Mg2SnGeP4 (I-4, tetragonal) | HSE06 | calculated band gap: 2.3 eV
cubic NaCl (100)/tetragonal Rb2HgO2 (001) interface | r2SCAN+rVV10 | work of separation: 0.299 J/m² | shortest distance across: 3.15 Å | interface dipole: 1.12 eV
BiSb3Se6 (P21/m, monoclinic), at a temperature of 300 K | r2SCAN+rVV10 | lattice thermal conductivity (a): 0.49 W/(m K) | lattice thermal conductivity (b): 0.98 W/(m K) | lattice thermal conductivity (c): 0.23 W/(m K)
Mg8Ag6In (R-3) | r2SCAN | mean Bader charge (Mg): 1.46 e | mean Bader charge (Ag): -1.95 e | mean Bader charge (In): 0.04 e
Ni4SnSb12 (Im-3, cubic) | r2SCAN | bulk modulus: 80 GPa
NaAg2PS4 (I-42m, tetragonal) | r2SCAN | electron density of states mass: 0.28 m_e | effective density of conduction states at 300 K: 3.7e+18 per cm³ | distance to the next conduction band: 0.94 eV | hole mass: 0.88 m_e | hole density of states mass: 1.4 m_e | effective density of valence states at 300 K: 4.4e+19 per cm³
CaCrO3 (Pnma) | r2SCAN+U | rms displacement at 298 K (O, a): 0.075 Å | rms displacement at 298 K (O, b): 0.074 Å | rms displacement at 298 K (O, c): 0.072 Å
SrZn2O3 (Immm, orthorhombic) | rigid-ion Morse (force field) | volume: 12 Å³/atom
AgMg2GaTe4 (I-42m, tetragonal), valence-band holes | HSE06+SOC | Seebeck coefficient at 300 K (doping 1e+18 per cm³): 466 μV/K | Seebeck coefficient at 300 K (doping 1e+19 per cm³): 280 μV/K | Seebeck coefficient at 300 K (doping 1e+20 per cm³): 132 μV/K | Seebeck coefficient at 300 K (doping 1e+21 per cm³): 40 μV/K
La3SiN4F (Pnma, orthorhombic) | r2SCAN | rms displacement along one axis at 298 K (La): 0.072 Å | rms displacement along one axis at 298 K (Si): 0.060 Å | rms displacement along one axis at 298 K (N): 0.087 Å | rms displacement along one axis at 298 K (F): 0.112 Å
Sr3LaTi2O8 (P1, triclinic) | r2SCAN+U shifted to the HSE06 gap | refractive index at 589 nm (nearly perpendicular to the ac plane): 1.07 | refractive index at 589 nm (at 4° from a): 0.97 | refractive index at 589 nm (perpendicular to the ab plane): 2.13
rock-salt SmS (Fm-3m), 4f electrons in the valence | revPBE | isotropic shear modulus: 37.8 GPa | isotropic Young's modulus: 90.2 GPa | isotropic Poisson's ratio: 0.193 | elastic constant C11: 125 GPa | elastic constant C13: 11.0 GPa | elastic constant C33: 125 GPa [experiment: shear modulus 36.5 GPa (NaCl type, polycrystal), Young's modulus 88.18 GPa (NaCl type, polycrystal), Poisson's ratio 0.208 (NaCl type, polycrystal), C11 122 GPa]
CaWF5 (C2/c, monoclinic), (11-2) face, top layer 2 F, then F | r2SCAN+U | surface energy: 0.5 J/m2
Ba2In2SnBi4 (C2/m, monoclinic) | r2SCAN+rVV10 | calculated band gap: 0.0 eV
Ni3AuN (Pm-3m, cubic) | r2SCAN | bulk modulus: 223 GPa
RbVCl2F (P4/mmm, tetragonal) | r2SCAN+U shifted to the HSE06 gap | refractive index at long wavelengths: 1.69 | electronic permittivity: 2.85 | refractive index at 589 nm: 1.71 | birefringence at long wavelengths: 0.080 | birefringence at 589 nm: 0.087 | Abbe number: 48
ZrBeGe (P63/mmc, hexagonal) | r2SCAN | mean Bader charge (Zr): 1.47 e | mean Bader charge (Be): 1.19 e | mean Bader charge (Ge): -2.67 e
Ta5Ga2C3 (R-3m), (0001) surface | r2SCAN | surface energy: 2.5 J/m2
SrGa2Ge2O8 (P21/c), interstitial H, in the growth that favours it most | r2SCAN with HSE06 band edges | formation energy with Fermi level in mid gap: 0.17 eV
hexagonal BaFeO3 | r2SCAN | largest atomic moment: 3.65 μB | magnetisation: 0.62 T | size of the spin polarisation at Fermi level: 100 % | lead of parallel spins over the best other order: 7 meV per magnetic atom [experiment: BaFeO3 (cubic perovskite, Pm-3m): saturation moment per atom 0.7 μB (powder, in a saturating field, magnetisation)]
ZnNi2SeO6 (R-3), temperature: 300 | r2SCAN+U | share of the heat-carrying phonons' scattering that is by four-phonon collisions at 300 K by the Boltzmann equation in r2SCAN+U: 10.5 % | free path beyond which half of the heat is carried at 300 K by the Boltzmann equation in r2SCAN+U: 17.0 nm
double perovskite Ca2LuTaO6 | r2SCAN | electron mass (along b): 1.0 m_e | electron mass (at 13° from the normal to the ab plane): 1.0 m_e | electron mass (at 13° from a): 1.3 m_e
α-SrTa2O6 (101)/β-Ba2TiO4 (001) interface | r2SCAN+rVV10 | work of separation: 1.83 J/m² | shortest distance across: 2.03 Å | interface dipole: 1.72 eV
InSb2S4Cl (C2/m, monoclinic), indium vacancy defect | r2SCAN+rVV10 with HSE06 band edges (remark: further charges may be stable) | transition level above valence band (+3/+2): 0.25 eV | transition level below conduction band (+3/+2): 1.95 eV | transition level above valence band (+2/+1): 0.70 eV | transition level below conduction band (+2/+1): 1.49 eV | transition level above valence band (+1/-3): 1.02 eV | transition level below conduction band (+1/-3): 1.18 eV
elemental silicon (Si) (Ia-3, cubic) | r2SCAN (remark: with most of the surface rearranged) | elongation of the equilibrium shape: 1 | flatness of the equilibrium shape: 1 | mean surface energy of the equilibrium shape: 1.137 J/m² | formation energy of a 5 nm particle: 0.349 eV per atom | sphericity of the equilibrium shape: 0.96 [experiment: Si (Fd-3m): surface energy 1.24 J/m² (single crystal, solid-vapour)]
BeZn3Se4 (Pm), +2.4% biaxial strain in the (010) plane, other dimensions held | r2SCAN | lowest optical phonon at the zone centre (negative if imaginary): 60.91 cm⁻¹ | mean electronic relative permittivity: 6.135 | long-wavelength refractive index (mean over directions): 2.477
BaNdGaO4 (P212121, orthorhombic), barium vacancy defect | r2SCAN with HSE06 band edges (remark: further charges may be stable) | emission width at 300 K (electron capture at charge -1): 0.66 eV
GaSbO3 (R-3, rhombohedral) | r2SCAN+rVV10 | nearest neighbours (Ga–O): 1.97 Å | nearest neighbours (Sb–O): 1.98 Å
Li7AsN4 (P42/nmc, tetragonal) | r2SCAN+SOC | valence spin splitting: 0.00 meV | valence spin splitting coefficient α: 0.00 eV Å | conduction spin splitting: 0.00 meV | conduction spin splitting coefficient α: 0.00 eV Å
MoGe2P6 (P-1, triclinic) | r2SCAN+rVV10 | calculated band gap: 0.2 eV
BaTiGeO5 (C2/c, monoclinic), CB electrons | HSE06+SOC | Seebeck coefficient at 600 K (doping 1e+18 per cm³): -692 μV/K | Seebeck coefficient at 600 K (doping 1e+19 per cm³): -494 μV/K | Seebeck coefficient at 600 K (doping 1e+20 per cm³): -302 μV/K | Seebeck coefficient at 600 K (doping 1e+21 per cm³): -132 μV/K
CoIrSb2 (P-3m1, trigonal) | r2SCAN | absorption of a small sphere in water (400 to 700 nm): 18 μm²/μm³ | absorption of a small sphere in water (700 to 1350 nm): 6.6 μm²/μm³